With r²SCAN+U+rVV10, we obtain for ScVO2Br2 in Pmm2 a maximum sphere-projected spin moment of 1.56 μ_B.
With r2SCAN, we obtain for FePt2Sn4 in R-3m a maximum sphere-projected spin moment of 2.87 μ_B.
Calculations on UAu2Si2 in P4/nmm with r2SCAN yield a maximum sphere-projected spin moment of 2.62 μ_B. Experimentally, UAu2Si2 (tetragonal ThCr2Si2 type, I4/mmm) has an ordered moment of 0.9 μB (single crystal, for U, 2 K, single-crystal neutron diffraction with bulk magnetization).
Calculations on ScZr2Mn in I4/mmm with r2SCAN yield a maximum sphere-projected spin moment of 4.00 μ_B.
With r²SCAN+rVV10, we obtain for cerium ditelluride (CeTe2) in P4/nmm a maximum sphere-projected spin moment of 1.03 μ_B. Experimentally, CeTe2 (P4/nmm) has an ordered moment of 0.98 μB (for Ce, neutron powder diffraction).
Calculations on Rb5CmO4 in Pmmn with r²SCAN+rVV10 yield a maximum sphere-projected spin moment of 6.12 μ_B.
With r²SCAN+U+rVV10, we obtain for MoOF in C2/m a maximum sphere-projected spin moment of 1.70 μ_B.